DFT results

With r²SCAN, we obtain for Ba2Pd6InGe (C2/m, monoclinic) a reflectance (450 nm) of 54 %, a reflectance (550 nm) of 51 %, a reflectance (633 nm) of 50 % and a reflectance (650 nm) of 49 %.

Calculations on MgIn2Bi2 (Cm) with r2SCAN+rVV10 yield a mean Bader basin volume (Mg) of 9.1 Å³, a mean Bader basin volume (In) of 27.5 Å³ and a mean Bader basin volume (Bi) of 43.8 Å³.

Calculations on ordered Cd0.875Zn0.125Te (F-43m, cubic) with r2SCAN+rVV10 yield a specific heat at 300 K of 0.208 J/(g K).

Calculations on glassy titanium tantalum oxide (Ti0.83Ta0.17O2.085) with r2SCAN+rVV10 (remark: a learned potential made the glass) yield a harmonic heat capacity (500 K) of 0.649 J/(g K) and a harmonic heat capacity (600 K) of 0.674 J/(g K).

With HSE06 + spin-orbit coupling, we obtain for electrons in the conduction band of ordered CuIn0.5Ga0.5Te2 (I-4, tetragonal) a Seebeck coefficient at 600 K (doping 1e+18 per cm³) of -359 μV/K, a Seebeck coefficient at 600 K (doping 1e+19 per cm³) of -212 μV/K and a Seebeck coefficient at 600 K (doping 1e+20 per cm³) of -143 μV/K.

When unstrained SrO (Fm-3m) is measured, the band gap is 5.7 eV. Calculations on rock-salt strontium monoxide (Fm-3m, cubic) (+1% axial strain in the [110] direction) with HSE yield a calculated band gap of 4.75 eV.

With r²SCAN, we obtain for Ba3P14 (P2_1/c, monoclinic) a rms displacement along one axis at 298 K (Ba) of 0.135 Å and a rms displacement along one axis at 298 K (P) of 0.135 Å.

Calculations on Ga4GeAs2Se (I-42m, tetragonal) with SevenNet-0 (machine-learned potential) yield a lowest optical phonon at the zone centre (negative if imaginary) of 71.80 cm⁻¹.

With r²SCAN, we obtain for NpB12H12 (P1, triclinic) an energy above hull of 0.0 meV/atom, a cohesive energy of 4.55 eV/atom, a density of 2.70 g/cm³ and a formation energy with spin-orbit coupling of -0.272 eV/atom.

Experiment gives Cu on SiC a work of adhesion of 0.344 J/m² (ceramic, 1408 K, liquid metal with 1.1 at% Si, hot-pressed SiC with B4C, sessile drop contact angle). Calculations on the SiC (10−10) (4H type)–Cu (111) interface with r2SCAN+rVV10 (remark: this method failed its lab check) yield a work of separation of 2.81 J/m², a work of adhesion (at most twice the metal's surface energy) of 2.81 J/m² and a contact angle of 59 degrees.

With HISS, we obtain for InGa6N7 (R3, rhombohedral) a calculated smallest direct gap of 3.327 eV and a hole mass (harmonic mean over directions) of 0.422 m_e.

With r²SCAN, we obtain for TaRh3 (R-3m, rhombohedral) a colour CIELAB (L*) of 79, a colour CIELAB (a*) of 1, a colour CIELAB (b*) of -6 and a colour CIELAB (C*) of 6.

With GGA-PBEsol, we obtain for TaHfW3 (I4mm) (on the lattice of TaNbW3) a phonon-limited resistivity at 300 K of 8.6 μΩ cm.

With GGA-PBEsol, we obtain for PdNiAuIn2(11-20) surface (P3m1, trigonal) (film thickness 8.7 Å) a surface energy of 1.12 J/m2.

Calculations on CsZP (CsZr2(PO4)3) (R-3c, rhombohedral) (at a temperature of 300 K) with r²SCAN yield a frequency below which heat is carried in 100 nm grains (50%) of 96 cm-1 and a frequency below which heat is carried in 100 nm grains (90%) of 250 cm-1.

Calculations on D022 TaNi3 (I4/mmm, tetragonal) with r²SCAN yield a shear modulus of 105 GPa and a Young's modulus of 274 GPa.

Calculations on Gd7O12 (R-3, rhombohedral) with r²SCAN (remark: may be too low, without LO-TO splitting) yield a highest phonon frequency of 525 cm-1.

With r²SCAN, we obtain for AcScF6 (R-3, rhombohedral) a calculated band gap of 7.78 eV.

Calculations on the lithium metasilicate-structured Li2SiO3 (100)–Fe (110) interface with r2SCAN+rVV10 (remark: this method failed a lab check: a work of adhesion's change between two substrates) yield a work of separation of 0.71 J/m², a work of adhesion (at most twice the metal's surface energy) of 0.71 J/m² and a contact angle of 139 degrees.

Calculations on Ba6RhAg (R-3, rhombohedral) with r²SCAN yield a plasma frequency of 1.83 eV, a rms Fermi velocity of 2.82 ×10⁵ m/s, a resistivity times mean free path of 46.9 ×10⁻¹⁶ Ω m², a lowest plasma frequency of 1.62 eV, a highest plasma frequency of 2.20 eV and a resistivity times mean free path along best axis of 34.3 ×10⁻¹⁶ Ω m².

Calculations on L12 YPd3 (Pm-3m, cubic) with r²SCAN yield a rms displacement along one axis at 0 K (Y) of 0.038 Å and a rms displacement along one axis at 0 K (Pd) of 0.038 Å.

Calculations on ZrWO4 (I4_1/amd, tetragonal) with r2SCAN+U yield a site moments (W) of 1.13 μB.

Calculations on Cd2GeAs4 (Pnma, orthorhombic) with r2SCAN + spin-orbit coupling (remark: The undoped crystal's own electrons and holes change the coefficient by 10 μV/K or more up to 10¹⁸ per cm³ at 600 K and up to 10¹⁹ at 900 K, and the second set's often at heavier doping and lower temperature too. Those values, of which some even have their sign reversed, hang on the gap, and on giving electrons and holes the same relaxation time. r2SCAN usually makes a gap too narrow. HSE06 gives these bands a gap of 0.66 eV) yield a undoped carriers of each sign (300 K) of 3.3e+15 per cm³, a undoped carriers of each sign (600 K) of 4.9e+17 per cm³ and a undoped carriers of each sign (900 K) of 4.2e+18 per cm³.

With r2SCAN with HSE06 band edges, we obtain for F on S's site in AgGaSiS4 (I-4) (in the growth that favours it most) a formation energy with Fermi level at valence band top (charge +1) of -0.29 eV, a formation energy with Fermi level at valence band top (charge 0) of 1.81 eV and a formation energy with Fermi level at valence band top (charge -1) of 4.13 eV.